Computed values

[PET-MAD-S 1.6 (machine-learned potential)] TiCuAl2 (P-6m2): volume = 14.7 Å³ per atom
[SevenNet-l3i5 (machine-learned potential)] Ru2RhPt (I4/mmm): bulk modulus = 280 GPa
[DFT-PBEsol] rhombohedral Au6AsPS6 (R3, no. 146): hole mass (harmonic mean over directions) = 0.918 m_e, shear modulus (Hill average) = 10.52 GPa, Young's modulus (Hill average) = 28.72 GPa, highest zone-centre vibration of the computed cell = 410.3 cm⁻¹, energy of mixing from Au3PS3 and Au3AsS3 in the R3c structure = 0.769 meV/atom, Poisson's ratio (Hill average) = 0.365
[hybrid DFT (HSE06)] orthorhombic Li2TiWO6 (Pnn2, no. 34): calculated band gap = 3.66 eV
[DFT (r2SCAN)] monoclinic Li4NiN2 (Cm, no. 8): density = 2.38 g/cm³, energy above competing phases = 6 meV/atom, cohesive energy = 3.34 eV/atom
[WC] HfZrCAs (P3m1): density of states within about 0.2 eV of the Fermi level = 0.654 states/eV per atom, mean Fermi velocity = 3.041 10⁵ m/s
[DFT-PBE] trigonal GaBNP (P3m1, no. 156), (0001) in-plane biaxial strain of +3.6%: energy relative to the unstrained cell = 35.19 meV/atom, mean in-plane stress, positive in tension = 12.01 GPa
[G0W0 from r²SCAN, before the exciton] orthorhombic K2ZnS2 (Ibam, no. 72): calculated band gap by G0W0, before the exciton = 4.65 eV
[r²SCAN, for the best-conducting or the mean polarisation] CaTlIn (P63mc) (remark: above a zero of ε1 at 0.42 eV that is too damped to count): energy of the lowest plasmon for the best-conducting or the mean polarisation = 11.13 eV
[PET-OMat-S (machine-learned potential)] fluorite-type PtGa2 (Fm-3m), at 4 GPa: volume = 17.5 Å³ per atom; vs measured: PtGa2 (Fm-3m) at ambient pressure: volume 17.21 Å³/atom (diffraction)
[Boltzmann equation in PET-MAD, on a structure that the potential relaxed and DFT didn't] tetragonal SrMg2WN4 (I-42m, no. 121), temperature: 300: mean lattice thermal conductivity at 300 K by the Boltzmann equation in a learned potential = 10.67 W/(m K), lattice thermal conductivity in its best direction at 300 K by the Boltzmann equation in a learned potential = 12.44 W/(m K), lattice thermal conductivity in its worst direction at 300 K by the Boltzmann equation in a learned potential = 7.12 W/(m K), ratio of the best direction's lattice thermal conductivity to the worst's at 300 K by the Boltzmann equation in a learned potential = 1.75, mean lattice thermal conductivity with one isotope of each element at 300 K by the Boltzmann equation in a learned potential = 10.83 W/(m K), mean width of the phonons, as a share of their frequency, at 300 K by the Boltzmann equation in a learned potential = 1.3 %
[r²SCAN+rVV10, for the best-conducting or the mean polarisation] LiOsB (P4/nmm) (remark: above a zero of ε1 at 1.59 eV that is too damped to count): energy of the lowest plasmon for the best-conducting or the mean polarisation = 21.74 eV
[DFT (r2SCAN)] RbCuF4 (Pmmn): calculated band gap = 1.23 eV
[DFT-PBE] rhombohedral KGdO2 (R-3m, no. 166): volume = 17.0 Å³ per atom
[DFT-PBEsol] trigonal La2O2Se (P-3m1, no. 164): volume = 20.1 Å³ per atom; vs measured: volume 20.44 Å³/atom (diffraction)
[DFT-PBE] Eu2HfZrO6 (I4/m): volume = 13.9 Å³ per atom
[DFT-PBEsol] tetragonal ScCu2 (I4/mmm, no. 139): bulk modulus = 116 GPa
[DFT (r2SCAN)] tetragonal KMoReO6 (P4mm, no. 99): density = 6.14 g/cm³, cohesive energy = 5.46 eV/atom, states at Fermi level = 0.241 per eV per atom
[r²SCAN+D3(BJ)] CdI2-type HfS2, two-dimensional (2D) nanosheet, 1 layer thick: cleavage energy = 0.33 J/m²
[DFT (r2SCAN)] CoMn2O4 (I41/amd): formation energy = -1.85 eV per atom
[PBEsol with the coupling to phonons] rhombohedral ScMg4 (R-3m, no. 166): Sommerfeld coefficient γ = 10.20 mJ/(mol K²)
[rVV10] TiTaTe4 (P-3m1): density of states within about 0.2 eV of the Fermi level = 0.613 states/eV per atom
[vdW-DF-cx] orthorhombic La4O4S3 (Amm2, no. 38): volume = 19.5 Å³ per atom
[r²SCAN+U] monoclinic Rb2CoO3 (C2/m, no. 12): density = 4.02 g/cm³, energy above competing phases = 44 meV/atom
[DFT-PBEsol] B2 CoAl (Pm-3m, no. 221), (001) in-plane biaxial strain of -1%: density of states within about 0.2 eV of the Fermi level = 0.401 states/eV per atom, mean Fermi velocity = 2.965 10⁵ m/s, Drude plasma energy (mean over directions) = 4.085 eV, Drude plasma energy (in the basal plane) = 4.004 eV, Drude plasma energy (along c) = 4.242 eV, resistivity times mean free path, ρλ (mean over directions) = 16.49 10⁻¹⁶ Ω m²
[r²SCAN+U+rVV10] monoclinic KMoCl6 (C2, no. 5): calculated least direct gap = 1.14 eV
[DFT (r2SCAN)] YbCu4Cd (F-43m): volume = 15.1 Å³ per atom; vs measured: volume 15.11 Å³/atom (diffraction)
[vdW-DF-cx] cubic MgIn3 (Pm-3m, no. 221): lowest optical phonon at the zone centre (negative if imaginary) = 59.25 cm⁻¹
[DFT (r2SCAN)] orthorhombic YTcGeSi (Cmcm, no. 63): formation energy = -0.66 eV per atom
[DFT-PBEsol] tetragonal AgRu3 (I4/mmm, no. 139): elastic constant C13 = 210.3 GPa, elastic constant C33 = 393.2 GPa, elastic constant C44 = 171.0 GPa, Drude plasma energy (mean over directions) = 6.220 eV, Drude plasma energy (in the basal plane) = 7.037 eV, Drude plasma energy (along c) = 4.125 eV
[DFT (r2SCAN)] trigonal Zr8Ti2Sb7 (P-31m, no. 162): density = 7.54 g/cm³, energy above competing phases = 12 meV/atom, cohesive energy = 5.05 eV/atom, states at Fermi level = 0.63 per eV per atom
[DFT (r2SCAN)] BaSrSnO4 (Cmc21): formation energy = -2.61 eV per atom